formula & symmetry & system & method & remark & result & experiment \\
\hline
NiIr5 & Amm2 & - & r2SCAN & - & calculated electronic band gap Eg with SOC included 0.00 eV & - \\
telluronevskite (Bi3TeSe2) & P-3m1 & - & HSE06 & - & calculated electronic band gap Eg with SOC included 0.07 eV & - \\
hexagonal BaAgBi & P-6m2 & - & HSE06 & - & calculated electronic band gap Eg with SOC included 0.00 eV & - \\
cubic MgFeRhPt & F-43m & - & r2SCAN & - & calculated electronic band gap Eg with SOC included 0.00 eV & - \\
tetragonal La5Ir2Sn & I4/mcm & - & r2SCAN & - & calculated electronic band gap Eg with SOC included 0.00 eV & - \\
orthorhombic ScTe3 & Cmcm & - & HSE06 & - & calculated electronic band gap Eg with SOC included 0.00 eV & - \\
rhombohedral Sc4IrCu2Al & R-3m & - & r2SCAN & - & calculated electronic band gap Eg with SOC included 0.00 eV & - \\
orthorhombic Au4Si & C222_1 & - & HSE06 & - & calculated electronic band gap Eg with SOC included 0.00 eV & - \\
InxGa1−xSe (x = 0.625) & R3m & random solid solution & HSE06 & - & calculated electronic band gap Eg with SOC included 1.34 eV; calculated band-gap bowing 0.20 eV & - \\
W2Ir3B5 & Imm2 & - & r2SCAN & - & calculated electronic band gap Eg with SOC included 0.00 eV & - \\
orthorhombic ZnGaGeN3 & C222_1 & temperature: 300, carriers: electrons, doping: 19 & r²SCAN's bands with HSE06's correction to the gap (with spin-orbit coupling) & - & calculated electronic band gap Eg with SOC included 2.89 eV & ZnGaGeN3 (alloy, P63mc): band gap = 3.03 eV (diffuse reflectance) \\
monoclinic Tl3Th2PuTe6 & C2/m & - & r²SCAN+rVV10 & - & calculated electronic band gap Eg with SOC included 0.00 eV & - \\
rhombohedral NpB2C & R-3m & - & r2SCAN & - & calculated electronic band gap Eg with SOC included 0.00 eV & - \\
Cu2ZnSn0.875Ge0.125S4 & Pmn2_1 & random solid solution & HSE06 & - & calculated electronic band gap Eg with SOC included 1.28 eV; calculated band-gap bowing 0.11 eV & - \\
rhombohedral Li4Tb3SbS8 & R-3m & - & r2SCAN & 4f levels left out & calculated electronic band gap Eg with SOC included 1.84 eV & - \\
BaCaBi & I4/mmm & - & r²SCAN+rVV10 & - & calculated electronic band gap Eg with SOC included 0.00 eV & - \\
tetragonal Sc5Sn2Sb & I4/mcm & - & r2SCAN & - & calculated electronic band gap Eg with SOC included 0.00 eV & - \\
orthorhombic ZrIrZn & Cmcm & - & r2SCAN & - & calculated electronic band gap Eg with SOC included 0.00 eV & - \\
Fe3Ir & P4/mmm & - & r2SCAN & - & calculated electronic band gap Eg with SOC included 0.00 eV & - \\
triclinic Al23SnB8N32 & P1 & - & HSE06 & - & calculated electronic band gap Eg with SOC included 2.02 eV & - \\
monoclinic Au6InGe2 & C2/m & - & r2SCAN & - & calculated electronic band gap Eg with SOC included 0.00 eV & - \\
LaIrPdSi2 & I-4m2 & - & r2SCAN & - & calculated electronic band gap Eg with SOC included 0.00 eV & - \\
Sr4Au3Al & Pmm2 & - & r2SCAN & - & calculated electronic band gap Eg with SOC included 0.00 eV & - \\
AlSb1−xAsx (x = 0.745) & F-43m & random solid solution & HSE06 & - & calculated electronic band gap Eg with SOC included 1.75 eV; calculated smallest direct band-gap energy Eg,dir 2.31 eV; calculated band-gap bowing 0.93 eV & - \\
triclinic InSn5 & P-1 & - & r2SCAN & - & calculated electronic band gap Eg with SOC included 0.00 eV & - \\
ScV0.75As0.25O4 & I41/amd & random alloy & HSE06 & - & calculated electronic band gap Eg with SOC included 4.43 eV; calculated band-gap bowing 1.02 eV & - \\
stannite-type Cu2CdSiTe4 & - & temperature: 600, carriers: electrons, doping: 19 & r²SCAN's bands with HSE06's correction to the gap (with spin-orbit coupling) & - & calculated electronic band gap Eg with SOC included 1.13 eV & - \\
tetragonal Ta2MnPd9 & P4/mmm & - & r2SCAN & - & calculated electronic band gap Eg with SOC included 0.00 eV & - \\
orthorhombic Cu5Sb & Cmmm & - & r2SCAN & - & calculated electronic band gap Eg with SOC included 0.00 eV & - \\
U3TiSb5 & P63/mcm & - & r²SCAN+rVV10 & - & calculated electronic band gap Eg with SOC included 0.00 eV & - \\
tetragonal CuAu5Si & P4/mmm & - & r2SCAN & - & calculated electronic band gap Eg with SOC included 0.00 eV & - \\
monoclinic GeIrS3 & P2_1/m & - & HSE06 & - & calculated electronic band gap Eg with SOC included 0.00 eV & - \\